First-principles data

Formula & Space group & Case & experiment & Method & Remark & Result \\
\hline
Pt$_{3}$Zn$_{3}$Al$_{2}$ & Pm, No. 6 & Sn incorporated on the Al sublattice (12-fold site), 1 in every 8 substituted & - & PET-OMAD-S (machine-learned potential) & - & substitutional energy 1.6 eV \\
Li$_{2}$TiS$_{3}$ & C2/m, No. 12 & - & - & r²SCAN+rVV10 & - & cell volume per atom 16 Å³ per atom \\
CdTcBr$_{6}$ & P312, No. 149 & - & - & r²SCAN+rVV10 & - & ΔE$_{f}$ -0.8 eV atom⁻¹ \\
VS$_{2}$ & - & sheet, bilayer, one layer rotated by 180°, S directly above S & - & DFT (PBEsol) & - & DOS near E$_{F}$ (about ±0.2 eV) 0.680 states/eV per atom; spin polarisation near the Fermi level -17.04 %; maximum site-projected spin moment 0.536 μ_B \\
NiRu & R-3m & on the lattice of NiCu & - & DFT (PBEsol) & - & ⟨d$_{NN}$⟩ 2.471 angstrom; mean bond length between the Ru site and its 12 nearest neighbours 2.477 angstrom \\
Li$_{4}$TiS$_{3}$Br$_{2}$ & Imm2, No. 44 & - & - & r2SCAN meta-GGA & - & cell volume per atom 18 Å³ per atom \\
tetragonal Cu3 O8 Pb2 Sm1 Sr2 & P4/mmm & - & - & r2SCAN meta-GGA & 4f moments left out & net spin moment 0.0 μB per atom \\
SnSi$_{5}$ & I$\bar{4}$m2, No. 119 & ε$_{biax}$ = +3% in the (001) plane & - & r2SCAN meta-GGA & - & calculated direct band gap 0.240 eV \\
AuSb2 & Pa-3 & - & volume = 24.60 Å³/atom (diffraction) & DFT (PBE) & - & cell volume per atom 26 Å³ per atom \\
HfZr$_{3}$Se$_{8}$ & Cmmm, No. 65 & - & - & SevenNet-0 (machine-learned potential) & doubtful: it relaxed to a cell whose proportions differ from the given one's by over 8% & cell volume per atom 24 Å³ per atom \\
LaNi2B2C & I4/mmm & - & - & DFT (PBE) & - & theoretical density 6.82 g/cc; energy above the convex hull of competing phases -2 meV atom⁻¹; E$_{coh}$ per atom 6.12 eV atom⁻¹; total density of states (TDOS) at E$_{F}$ 0.39 per eV per atom \\
Cs$_{4}$PdAu$_{4}$ & I4/mmm, No. 139 & - & - & DFT (PBE) & - & theoretical density 6.71 g/cc; energy above the convex hull of competing phases 99 meV atom⁻¹; E$_{coh}$ per atom 2.27 eV atom⁻¹; total density of states (TDOS) at E$_{F}$ 0.02 per eV per atom \\
ZnCO$_{3}$ & R$\bar{3}$c, No. 167 & using the CdCO$_{3}$ cell parameters & - & r2SCAN meta-GGA & - & calculated direct band gap 3.916 eV \\
CaI$_{2}$ & Pnnm, No. 58 & - & - & DFT (PBEsol) & - & orientationally averaged effective hole mass (harmonic average) 0.641 m0 \\
NiFeO(AsO4) & C2/c & double counting: following, kelvin: 600 & - & PBEsol+DMFT at 600 K, paramagnetic & - & calculated paramagnetic-phase band gap from dynamical mean-field theory 3.3 eV; largest long-time local moment (z component, paramagnetic DMFT) 4.7 μ_B; largest instantaneous local magnetic moment along one axis from DMFT 4.75 μ_B \\
MnTaWO$_{6}$ & P4$_{2}$nm, No. 102 & - & - & r²SCAN+U & - & theoretical density 8.16 g/cc \\
YOBr & P4/nmm, No. 129 & temperature: 300, mass of: Br, mass: 103.4 & - & Boltzmann equation in r²SCAN+rVV10, with Br's mass set to 103.4 & - & share of κ$_{lat}$ due to interband phonon tunnelling at 300 K (r2SCAN, Boltzmann equation, mass substitution on one element) 2 %; four-phonon scattering fraction for heat-carrying modes at 300 K from the Boltzmann transport equation with r2SCAN and an altered atomic mass for one element 10 %; phonon MFP at 50% κ$_{L}$ accumulation at 300 K from the r2SCAN BTE with the atomic mass of one element modified 7.7 nm \\
Sr2CoAl2O7 & P-421m & - & - & r2SCAN meta-GGA & - & theoretical density 3.93 g/cc; energy above the convex hull of competing phases 87 meV atom⁻¹; E$_{coh}$ per atom 5.65 eV atom⁻¹ \\
zincblende CdTe & - & +1.5% biaxial (001) strain at constant perpendicular cell length & unstrained CdTe (zincblende, F-43m): electron mass = 0.11 m_e (300 K) & DFT-LDA & - & electron effective mass 0.04 m0 \\
half-Heusler TaFeSb & F$\bar{4}$3m, No. 216 & - & - & MS2 & - & ΔE$_{f}$ -0.3 eV atom⁻¹ \\
Ra$_{3}$CoScO$_{6}$ & Aea2, No. 41 & - & - & r2SCAN meta-GGA & - & cell volume per atom 17 Å³ per atom \\
zincblende HgSe & F$\bar{4}$3m, No. 216 & (110) face & - & DFT (PBE) & - & specific surface energy 0.1 J/m^2 \\
Cd$_{2}$Zn$_{2}$S$_{3}$Se & Pmm2, No. 25 & - & - & HSE06@PBE & - & calculated bandgap 2.0 eV \\
MgV$_{2}$Te$_{2}$Se & Ama2, No. 40 & transition: Néel & - & r²SCAN+rVV10 fit to orders & - & paramagnetic Curie temperature θ$_{p}$ by total-energy mapping of magnetic orders -583 K; spin-wave bandwidth (total-energy mapping method) 115 meV; magnon velocity v$_{m}$ by energy-mapping analysis 44.4 km/s \\
K$_{4}$In$_{14}$Bi$_{9}$ & R3m, No. 160 & - & - & r²SCAN+rVV10 & - & frequency of the lowest-lying optical mode 19 cm^-1; ω$_{max}$(Γ) without LO-TO splitting 171 cm^-1; in-phase vibration frequency of K and its periodic replicas 52 cm^-1 \\
TiCoGa & P$\bar{6}$2m, No. 189 & - & - & DFT (PBE) & - & compression modulus 156 GPa \\
211 MAX phase Nb$_{2}$AlC & - & - & - & DFT-LDA & - & DOS near E$_{F}$ (about ±0.2 eV) 0.400 states/eV per atom \\
CrB-type NiB & - & ε$_{biax}$ = +2% in the (001) plane & - & DFT (PBEsol) & - & softest optical mode frequency at q = 0 (negative if unstable) 200.6 cm^-1; λ$_{e}$-ph 0.232; 300 K electron mean free path 11.07 nm \\
wurtzite BAs & P6$_{3}$mc, No. 186 & - & BAs (F-43m): volume = 13.63 Å³/atom (diffraction) & CHGNet 0.3.0 (machine-learned potential) & - & cell volume per atom 14 Å³ per atom \\
Ca$_{3}$Mn$_{4}$Si$_{4}$ & I4/mmm, No. 139 & - & - & r2SCAN meta-GGA & - & theoretical density 3.54 g/cc; energy above the convex hull of competing phases -6 meV atom⁻¹; E$_{coh}$ per atom 3.94 eV atom⁻¹; total density of states (TDOS) at E$_{F}$ 0.18 per eV per atom \\
InGaPSb & P4mm, No. 99 & using the InGaAsSb cell parameters & - & r²SCAN+D3(BJ) & - & DOS near E$_{F}$ (about ±0.2 eV) 0.351 states/eV per atom; average electron speed at the Fermi level 8.209 10⁵ m/s \\
K$_{4}$MnO$_{3}$I$_{2}$ & C2/m, No. 12 & - & - & r²SCAN+rVV10 & - & ΔE$_{f}$ -1.8 eV atom⁻¹ \\